DFT results

r²SCAN predicts that monoclinic CuKSSeTeTi (P21/m) has a ΔH_f of -1.09 eV per atom.
MACE-MPA-0 (machine-learned potential) predicts that tetragonal Co2InMg (P4/mmm) has a ΔH_f of 0.11 eV per atom.
HSE06 predicts that orthorhombic CaPb2 (Pnma) has a ΔH_f of -0.37 eV per atom.
HSE06 predicts that trigonal Be3MgS3Se (P3m1) has a ΔH_f of -1.14 eV per atom.
r²SCAN predicts that monoclinic Ga2Na8O7 (P21/c) has a ΔH_f of -1.76 eV per atom.
r2SCAN+rVV10 gives tetragonal Na4NpO5 (I4/m) a ΔH_f of -2.46 eV per atom. Measurements on it find a formation enthalpy of -2300 kJ/mol (298.15 K, solution calorimetry).
r2SCAN+rVV10 gives trigonal As2AuLaZn (P3m1) a ΔH_f of -0.80 eV per atom.
PET-OMAD-S (machine-learned potential) predicts that tetragonal SiTaZr (P4/nmm) has a ΔH_f of -0.76 eV per atom.